Simulation summary

r²SCAN gives K₂BeSi₄ (F4̄3m, cubic) a volume of 23 Å^3/atom.
r²SCAN+U gives CoGeNb₂O₈ (C2/m, monoclinic) a total magnetic moment per atom of 0.0 Bohr magnetons per atom.
r²SCAN+U predicts that Ni₂InGeO₆ (P1, triclinic) has an energy above hull (E_hull) of 76 meV atom⁻¹ and a ρ_calc of 6.53 g/cm³.
r²SCAN+rVV10 predicts that amorphous Si82La12Al6 oxynitride with 48% N (remark: a learned potential made the glass) has a volumetric mass density of 3.359 g/cm³, a Young modulus of 143.824 GPa, an avg. CN of cations of 4.396, an average bond distance of 1.883 Å and an energy of formation of -2.098 eV/atom.
r²SCAN+rVV10 gives Y4BiAs2Se (P2/m) an EF-referenced center of mass of the occupied As 4s partial DOS of -11.27 eV, an arsenic 4p occupation number per atom of 4.0, an EF-referenced center of mass of the occupied As 4p partial DOS of -3.22 eV, a selenium 4p occupation number per atom of 4.7 and an EF-referenced center of mass of the occupied Se 4p partial DOS of -4.54 eV.
r²SCAN0 predicts that NaCaNdF₆ (P3, trigonal) has a volume of 13 Å^3/atom.
r²SCAN predicts that Nb₂Ru₅ZnB₂ (P4/mbm, tetragonal) has a ρλ figure of merit along the worst transport axis of 30.2 ×10⁻¹⁶ Ω m².
HSE06 predicts that the (101̄0) TiCu₂ surface (P6/mmm, hexagonal) (14.5 Å thick film) has a density of states N(E) averaged over approximately EF ± 0.2 eV of 0.595 states/eV per atom.
r²SCAN predicts that Cu₄Se₃Br (Pmn2₁, orthorhombic) has a plasma frequency of 2.63 eV, a Fermi velocity vF (rms) of 2.87 ×10⁵ m/s, a ρ0λ product of 23.0 ×10⁻¹⁶ Ω m², a lowest Drude plasma frequency of 2.27 eV, a maximum plasma frequency of 3.20 eV and a ρλ product along the best axis of 15.8 ×10⁻¹⁶ Ω m².
r²SCAN gives Mn3Rh4Sn (I4/mmm) a reflectivity (450 nm) of 43 %, a reflectivity (550 nm) of 52 %, a reflectivity (633 nm) of 53 % and a reflectivity (650 nm) of 53 %.
HSE06 predicts that h-Fe₃O₄ (Cmcm, orthorhombic) has a theoretical direct gap Eg^dir of 1.77 eV.
r²SCAN gives Pd₃TeSSe₄ (P3m1, trigonal) a reflectance R at λ = 589 nm of 71.01 %, an index of refraction at 589 nm of 2.777, a k at 589 nm of 4.904, an index of refraction at 193 nm of 1.470 and a k at 193 nm of 0.931.
r²SCAN predicts that Y₃RuO₇ (C222₁, orthorhombic) has a separation of the two highest valence bands in the VBM spin channel of 0.04 eV.
r²SCAN predicts that La3LuBeS7 (P63) has a high-frequency edge of the phonon DOS of 496 1/cm, a maximum ωLO(Γ) of 493 1/cm, a first moment of the normalized phonon density of states of 202 1/cm, a Debye temperature ΘD based on the mean phonon frequency ⟨ω⟩ of 388 K, a largest gap in the vibrational density of states (VDOS) of 128 1/cm and an energy of zero-point lattice vibrations of 37.6 meV atom⁻¹.
PBEsol + SOC predicts that LaIr₃B₂ (P6/mmm, hexagonal) has an Eliashberg coupling constant λ of 0.69, a relative contribution of the three lowest phonon branches to λ of 62 %, a superconducting transition temperature of 2.8 K, a Tc^aniso of 3.7 K, a McMillan Tc of 3.3 K and a superconducting transition temperature from the Allen–Dynes formula of 3.4 K. In the lab, it shows a superconducting temperature of 1.65 K.
r²SCAN+rVV10 predicts that RbSn₄S₈ (C2/m, monoclinic) has a mean vibrational wavenumber of the Rb sublattice of 61 1/cm, a mean vibrational wavenumber of the Sn sublattice of 130 1/cm and a mean vibrational wavenumber of the S sublattice of 224 1/cm.
r²SCAN+rVV10 gives Zr₅Bi₄ (I4/m, tetragonal) a ρλ figure of merit along the worst transport axis of 32.1 ×10⁻¹⁶ Ω m² and a transport spin polarisation of 6 %.
r²SCAN gives TlV(SeO₄)₂ (C2/m, monoclinic) an effective electron mass in the b direction of 1.6 m_0 and an electron effective mass me* at 2° from c of 16 m_0.
HISS predicts that Ta₃Cr (P4/mmm, tetragonal) has a minimum optical phonon frequency ω_min at the Γ point (imaginary modes negative) of 94.41 1/cm.
r²SCAN + SOC predicts that Ni₃FeTe₄ (P4̄3m, cubic) has a Fe orbital moment for magnetization along the a axis of 0.087 μB and a m_orb(Fe) for M ∥ b of 0.095 μB.
HSE06 predicts that the (1 1 0) Mg₃VRh₄ surface (P4/mmm, tetragonal) (4.3 Å thick film) has a theoretical band gap of 0.0 eV.
HSE06 gives Pd₈Ge₂Si (C2/m, monoclinic) a theoretical band gap of 0.0 eV.
LDA gives CrAsS₄ (C2/m, monoclinic) (C2 before optimization) a largest local spin magnetic moment μ_spin of 2.694 μB.
r²SCAN with HSE06 band edges gives a nitrogen substitutional on sulfur (N_S) in MgAl₂S₄ (Pnma, orthorhombic) (Wyckoff 4c, x = 0.42, y = 0.25, z = 0.29) (remark: further charges may be stable) an E_ZPL (electron capture, initial charge 0) of 3.11 eV, a relaxation energy E_rel (electron capture, initial charge 0) of 1.11 eV, a mean energy of the phonons coupled to electron capture by a center of charge 0 of 39 meV, a lower-bound estimate of the Huang–Rhys parameter S for electron trapping in charge state 0 of 28.0, a classical energy barrier to non-radiative electron capture by the defect in charge state 0 of 0.91 eV and a PL peak position for radiative electron capture by the 0 charge state of 2.00 eV.
HSE06 gives Ni₃Cr₂O₈ (C222₁, orthorhombic) a largest unsigned sphere-projected magnetic moment among nickel sites of 1.69 μB and a largest unsigned sphere-projected magnetic moment among chromium sites of 0.79 μB.
r²SCAN+rVV10 gives C₄H₂₀N₁₈O₂ (P1̄, triclinic) an enthalpy of formation of -0.2 eV/atom.
r²SCAN shifted to the HSE06 gap predicts that Ca3(AsO4)2 (C2/m) has a direct absorption edge (α = 1 μm⁻¹) of 5.75 eV, a theoretical absorption onset energy minus bandgap of 0.27 eV, a direct absorption edge (α = 10 μm⁻¹) of 6.61 eV, an α at 589 nm (direct transitions only) of 0.00 per μm and a photovoltaic efficiency limit of a 0.5 μm film from direct optical transitions of 0.0 %.
r²SCAN + SOC gives β-GeSe₂ a spin-splitting energy ΔE (VB) of 0.00 meV, a valence-band spin-splitting constant of 0.00 eV Å, a conduction-electron spin splitting of 0.00 meV and a conduction band spin splitting parameter αc of 0.00 eV Å.
HSE06 + SOC predicts that Zn0.8125Mg0.1875Se0.4375Te0.5625/Al0.6875Ga0.3125As0.375Sb0.625 on InP(110) has a band offset VBM(Zn₀.₈₁₂₅Mg₀.₁₈₇₅Se₀.₄₃₇₅Te₀.₅₆₂₅) − VBM(Al₀.₆₈₇₅Ga₀.₃₁₂₅As₀.₃₇₅Sb₀.₆₂₅) of -0.810 eV, a theoretical band gap of Zn₀.₈₁₂₅Mg₀.₁₈₇₅Se₀.₄₃₇₅Te₀.₅₆₂₅ of 1.972 eV and a theoretical band gap of Al₀.₆₈₇₅Ga₀.₃₁₂₅As₀.₃₇₅Sb₀.₆₂₅ of 1.288 eV.
r²SCAN gives RuRh₃Pt₁₂ (P4/mmm, tetragonal) a volume of 15 Å^3/atom.
HSE06 gives CsKSiSe₂S (C2/m, monoclinic) a theoretical direct gap Eg^dir of 3.48 eV and a theoretical SOC-corrected band gap of 3.43 eV.
r²SCAN predicts that Mo₃Fe₁₀Al₂₀Si₆ (I4/mmm, tetragonal) has a maximum local moment m_max of 1.22 μB, a magnetic polarization J of 0.00 T, an absolute value of the spin polarization at EF of 0.00 % and a lowest energy among non-FM spin configurations, referenced to FM of -58 meV per magnetic atom.